Laboratory data

[measured] CeO2 (Fm-3m, polycrystal): Partial molar enthalpy of reduction (energy to form an oxygen vacancy, per mole of O released as 1/2 O2; positive = endothermic) of Ce0.9Hf0.1O2-δ at δ = 0.015. Replacing 10% of Ce by Hf lowers it from the 444 kJ/mol of undoped CeO2 (δ = 0.012) measured in the same work: value = 360 kJ/mol
[measured] LaYbO3 (Pnma, polycrystal): Standard enthalpy of filling one oxygen vacancy with water vapour (H2O + vacancy + lattice O -> 2 OH) in LaYbO3 whose vacancies come from 10% Sr on the La site; negative is exothermic; uncertainty 26 kJ/mol; the two O sites are not distinguished: value = -164 kJ/mol
[measured] Ta (Im-3m, polycrystal): Arrhenius activation energy for diffusion of trace Ba in polycrystalline bcc Ta (positive barrier, D = D0 exp(-E/RT), log10 D0 = -0.67 with D0 in cm2/s; the Ta-host data lie within 1700-3100 K): value = 395 kJ/mol
[measured] Bi2Se3 (R-3m, 298 K): Heat released on forming Bi2Se1.2Te1.8 (60% of Se replaced by Te) from Bi2Se3 and Bi2Te3 at 298 K, per mole of formula units; this is minus the mixing enthalpy, so a positive value means exothermic mixing: value = 0.9 kJ/mol